Benchmark for alpha-AlF3 (R-3c)

Cohesive energy: calculated: AFQMC on cohesion (with the RPA's size correction) 5.43 eV/atom; the RPA on formation and cohesion (on r2SCAN's orbitals) 5.2 eV/atom; r2SCAN+rVV10 5.51 eV/atom; r²SCAN 5.43 eV/atom; GGA-PBE 5.25 eV/atom; diffusion Monte Carlo on cohesion (with LDA's fixed nodes) 5.47 eV/atom | lab: 2067.5 kJ/mol, or 5.3571 eV per atom (298 K, enthalpy of atomisation at 298.15 K)
Lattice constant c: calculated: HSE 12.48 Å; GGA-PBE 12.61 Å; r²SCAN 12.48 Å; GGA-PBEsol 12.52 Å | lab: 12.446 Å (powder X-ray diffraction); 12.448 Å (VF3 type); 12.448 Å (diffraction); 12.48 Å (D0_14)
Bulk modulus: calculated: AFQMC on the volume (with the RPA's size correction and r2SCAN's curve) 37.2 GPa; r2SCAN+rVV10 53 GPa; PET-MAD-S 1.6 (machine-learned potential) 42.69 GPa; optB88-vdW 44.36 GPa; r²SCAN 47 GPa; AM05 27.96 GPa; GGA-PBE 36.67 GPa; PET-OMAD-S (machine-learned potential) 37.02 GPa; PET-OMat-S+D3(BJ) (machine-learned potential) 39.11 GPa; GGA-PBEsol 40.47 GPa | lab: 53.06 GPa (powder, 295 K, diamond-anvil X-ray diffraction)
Heat capacity at 300 K: calculated: PET-OMAD-S (machine-learned potential) 76.6 J/(K mol AlF3); r²SCAN 74.08 J/(K mol AlF3); GGA-PBEsol 75.88 J/(K mol AlF3) | lab: 75.1 J/(mol K) (heat capacity, 298 K); 75.1 J/(mol K) (heat capacity, 298 K); 17.96 cal/(mol K) (heat capacity, 298 K)
Entropy at 300 K: calculated: GGA-PBEsol 68.6 J/(K mol AlF3); PET-OMAD-S (machine-learned potential) 70.12 J/(K mol AlF3); r²SCAN 64.24 J/(K mol AlF3) | lab: 66.4 J/(mol K) (standard entropy, hexagonal, 298 K); 66.44 J/(mol K) (standard entropy, 298 K)